Formula  Space group  Case  Method  Remark  Result  measured
trigonal BaCl6RbY  P-31c, no. 163  -  r2SCAN+rVV10  -  quadrupole coupling size (Cl) 6.28 MHz; highest NQR line (Cl) 3.46 MHz  -
tetragonal Al5HfMn  P4/mmm, no. 123  -  r2SCAN  -  field gradient Vzz (Hf) -13.3 ×10²¹ V/m²; field gradient's asymmetry (Hf) 0.00; quadrupole coupling size (Hf) 1085 MHz; highest NQR line (Hf) 233 MHz; field gradient Vzz (Mn) 2.43 ×10²¹ V/m²; field gradient's asymmetry (Mn) 0.00  -
chalcopyrite zinc silicon phosphide  -  substitutional Li on the Zn site (LiZn)  r2SCAN with HSE06 band edges  -  transition level above valence band (0/-1) 0.04 eV; transition level below conduction band (0/-1) 1.94 eV  -
orthorhombic CoCuO4Pd  Imma, no. 74  -  HSE06  -  calculated band gap 1.06 eV  -
cubic B6Co21Re2  Fm-3m, no. 225  -  r2SCAN  -  largest atomic moment 2.11 μB; magnetisation 0.99 T; size of the spin polarisation at Fermi level 56 %; lead of parallel spins over the best other order 19 meV per magnetic atom  -
cubic Cl15CoHf6  Im-3m, no. 229  -  r2SCAN  -  calculated least direct gap with spin-orbit coupling 1.44 eV  -
orthorhombic Ba5S2Se2Te  Immm, no. 71  -  GAM  -  volume 38.3 Å³/atom  -
a-C69Si31 (mass density 2.896 g cm⁻³)  -  -  r2SCAN+rVV10  a learned potential made the glass; this method failed its lab check; its conductivities tend to be low  Allen-Feldman thermal conductivity at 300 K 1.26 W/(m K); thermal diffusivity at 300 K 0.593 mm²/s  -
PtRuO4  P21/c  -  r2SCAN  -  energy above hull 0.0 meV/atom; cohesive energy 4.82 eV/atom; density 9.31 g/cm³; formation energy with spin-orbit coupling -0.946 eV/atom  -
tetragonal Pt3V2Zn  P4/mmm, no. 123  -  r2SCAN  metallic, and in good metals electrons carry most of the heat  electronic thermal conductivity by Wiedemann Franz at 300 K 40 W/(m K); bulk over shear modulus 1.86; longitudinal sound speed 4.92 km/s; transverse sound speed 2.75 km/s; mean sound speed 3.06 km/s; Debye temperature 375 K; minimum lattice thermal conductivity 0.98 W/(m K)  -
orthorhombic GeScSi  Cmcm, no. 63  -  r2SCAN  -  volume 17.7 Å³/atom  -
cubic GeNi2Zn  Fm-3m, no. 225  -  r2SCAN  -  mean on site force constant (Ni) 78 N/m; mean on site force constant (Zn) 130 N/m; mean on site force constant (Ge) 131 N/m  -
tetragonal InMn2Rh3  P4/mmm, no. 123  +1.6% uniaxial strain along [001], other dimensions held  BLYP  -  calculated band gap 0.00 eV  -
trigonal AsF6KNi  P3, no. 143  -  r2SCAN+U  -  other spins edge below the valence band top 0.11 eV; other spins edge above the conduction band bottom 0.93 eV  -
monoclinic Bi4Pd4Zr3  Pm, no. 6  -  r2SCAN  -  states at Fermi level with spin-orbit coupling 0.30 per eV per atom  -
orthorhombic CaIrSr2  Pnma, no. 62  (010) surface, 14.5 Å film  optB88-vdW  -  density of states within about 0.2 eV of the Fermi level 0.422 states/eV per atom  -
monoclinic Al7N8Y  Cm, no. 8  substitutional Zr on the Y site (ZrY), in the growth that favours it most  r2SCAN with HSE06 band edges  further charges may be stable  formation energy with Fermi level at valence band top (charge +1) -3.19 eV; formation energy with Fermi level at valence band top (charge 0) 0.87 eV; formation energy with Fermi level at valence band top (charge -1) 6.15 eV  -
monoclinic GeNb2O6  C2/c, no. 15  -  r2SCAN+rVV10  -  density 5.24 g/cm³; energy above competing phases 26 meV/atom; cohesive energy 6.43 eV/atom  -
rhombohedral BBe4Fe  R3m, no. 160  -  LDA  the magnetic order is undecided  largest atomic moment 0.30 μB; magnetisation 0.10 T; size of the spin polarisation at Fermi level 39 %; lead of parallel spins over the best other order 1 meV per magnetic atom  -
PuNi3-type Ni3Y  -  -  r2SCAN  -  percent change of axes for 1 percent of volume (a) 0.33; percent change of axes for 1 percent of volume (c) 0.34  -
monoclinic Al5Cu5GeO12  Pm, no. 6  -  r2SCAN+U+rVV10  -  barrier to sliding 1.79 meV/Å²; barrier to sliding, at the harder gap if there are two 1.79 meV/Å²  -
orthorhombic AuRhY2  Amm2, no. 38  -  r2SCAN  metallic, and in good metals electrons carry most of the heat  bulk over shear modulus 3.14; longitudinal sound speed 3.93 km/s; transverse sound speed 1.86 km/s; mean sound speed 2.09 km/s; Debye temperature 221 K; minimum lattice thermal conductivity 0.54 W/(m K)  -
trigonal Ni3O9PdPt2  P3c1, no. 158  -  r2SCAN+U with the gap of HSE06, with independent particles  -  film's extinction coefficient k at 248 nm 1.72; film's refractive index n at 248 nm 2.55  -
CuAl2-type FeZr2  -  -  r2SCAN  -  energy of formation 0.01 eV/atom  -
monoclinic Au4In2Si  P2_1/m, no. 11  -  r2SCAN  -  width of hyperbolic range 0.00 eV; mean interband ε2 from 800 to 2500 nm 60  -
K3SbSe4  R3c  -  r2SCAN+rVV10  -  highest phonon frequency 261 cm-1; highest longitudinal phonon frequency at gamma 261 cm-1; mean phonon frequency 119 cm-1; Debye temperature of the mean phonon frequency 229 K; widest phonon gap 43 cm-1; zero point energy 22.2 meV/atom  -
RbLi6TaO6  R-3m  -  r2SCAN  -  elastic constant (C11) 186 GPa; elastic constant (C12) 70.1 GPa; elastic constant (C13) 44.7 GPa; elastic constant (C33) 228 GPa; elastic constant (C44) 63.7 GPa; elastic constant (C14) 16.9 GPa  -
tetragonal cadmium arsenide (Cd3As2)  I4_1/acd, no. 142  -  revPBE+D3  -  lattice constant a 12.634 Å; lattice constant c 25.004 Å  a = 12.67, c = 25.48 Å (α, body-centered tetragonal, single crystal, X-ray Weissenberg photographs)
CsPbBr3  P4/mbm  -  PBEsol  -  volume 39.2 Å³/atom  CsPbBr3 (Pnma): volume = 39.66 Å³/atom (293 K, diffraction)
cubic Cr3Ge  Pm-3n, no. 223  Ge 3d photoelectron line, reference: germanium, in space group 227  r2SCAN  -  binding energy from the Fermi level 28.84 eV; binding energy shift -0.52 eV; initial state part of the shift -0.24 eV; screening part of the shift -0.28 eV  -
tetragonal BeTe2Zn  I-42d, no. 122  -  r2SCAN+rVV10  -  electron mass (in the ab plane) 0.27 m_e; electron mass (along c) 1.6 m_e  -
β-La2WO6  P212121  Nb on W's site, site 4a at 0.05 0.73 0.82  r2SCAN with HSE06 band edges  -  unpaired electrons (charge +3) 0.00; unpaired electrons (charge +2) 1; unpaired electrons (charge +1) 0.00; unpaired electrons (charge -1) 0.00  -